compound; symmetry; case; theory; remark; result; measured
nevskite (bismuth monoselenide); -; at 300 K; r2SCAN+rVV10; -; "lattice thermal conductivity along the a axis 2.0 W/m-K; κph ∥ b 2.0 W/m-K"; thermal conductivity 0.6 W/(m K) (300 K, less the electrons' part)
CaGaAl; C2/m, no. 12; -; r2SCAN; -; average interband dielectric loss factor ε″ over the 800–2500 nm band 26; -
VCoIrGa; F-43m; -; r2SCAN; -; "μ_V 0.42 Bohr magnetons; μ_Co 1.63 Bohr magnetons; μ_Ir 0.07 Bohr magnetons"; -
La₃CrSe₆; Pnnm, no. 58; -; r2SCAN+rVV10; -; "NN Cr–Se separation 2.49 Å; NN La–Se separation 2.97 Å"; -
C2/c Bi2Se3O10(110) on P3121 Se(10-10); -; -; r2SCAN+rVV10; -; "work of separation 0.19 J/m2; shortest film–substrate distance 2.86 Å; potential step due to the interface dipole 0.27 eV"; -
Sr2Zn2O2TeS; P3m1; -; r2SCAN shifted to the HSE06 gap + spin-orbit coupling; -; "calculated absorption edge offset above Eg 1.82 eV; photon energy hν at the 10 per micron onset of direct absorption 3.86 eV; direct contribution to the absorption coefficient at 589 nm 0.14 per μm; photovoltaic efficiency limit of a 0.5 μm film from direct optical transitions 3.9 %"; -
Hf₂InN; P6₃/mmc, no. 194; -; r2SCAN; -; "average Bader charge of Hf 1.46 e; average Bader charge of In -0.91 e; average Bader charge of N -2.02 e"; -
MgZnTe2; Pmc21; -1.2% biaxial strain in the (100) plane; vdW-DF-C09; -; mean atomic volume 31.0 Å³ per atom; -
shandite (Ni₃Pb₂S₂); -; -; r2SCAN; -; "S quadrupolar coupling constant CQ (absolute value) 2.08 MHz; highest zero-field quadrupole resonance frequency of the S nuclei 1.04 MHz"; -
LaSbO₃; P2₁/m, no. 11; -; r2SCAN+rVV10 shifted to the HSE06 gap; -; "RI (long-wavelength limit) 2.28; electronic dielectric constant 5.19; n(589 nm) 2.46; birefringence in the long-wavelength limit 0.183; 589 nm birefringence 0.443; photon energy hν at the 1 per micron onset of direct absorption 2.36 eV"; -
titanium orthosilicate; P6₃mc, no. 186; -; rigid-ion Morse (force field); doubtful: the cell and its end members may not have kept one structure; ΔH_mix relative to SiO₂ (P63/mmc) and TiO₂ (P63/mmc) 11.76 meV/atom; -
Na₃TbHfO₅; P2/c, no. 13; -; r2SCAN; -; E_f -2.91 eV atom⁻¹; -
cubic HfO₂ (111) on a hexagonal GaN (10-10) substrate; -; -; r2SCAN+rVV10 with HSE06 band edges; -; "VBO (HfO₂ − GaN) -1.51 eV; CBO (HfO₂ − GaN) 0.72 eV"; the interface of GaN with HfO2: valence band offset 0.3 eV (in size), conduction band offset 1 eV (HfO2's edge is the higher, plasma-enhanced ALD film, in situ XPS/UPS)
Y2Si2O7; P21/m; +0.5% biaxial strain in the (010) plane; r2SCAN; doubtful; orientationally averaged effective hole mass (harmonic average) 4.632 m_e; -
Tl₂PbZrSe₄; C2/c, no. 15; -; PBEsol, with the gap widened to HSE06's; -; "ion-clamped dielectric constant (Eg increased to the HSE06 value) 11.0; static dielectric constant ε0 with a scissor correction to the HSE06 gap 38.2"; -
amorphous Ti36Ta26Y20Zr18 oxide; -; -; r2SCAN+rVV10; "a learned potential made the glass; this method failed its lab check; its conductivities tend to be low"; "thermal conductivity at 100 K from Allen-Feldman theory 0.433 W/m-K; thermal conductivity at 150 K from Allen-Feldman theory 0.619 W/m-K; thermal conductivity at 200 K from Allen-Feldman theory 0.756 W/m-K; thermal conductivity at 250 K from Allen-Feldman theory 0.855 W/m-K; thermal conductivity at 400 K from Allen-Feldman theory 1.02 W/m-K; thermal conductivity at 500 K from Allen-Feldman theory 1.07 W/m-K"; -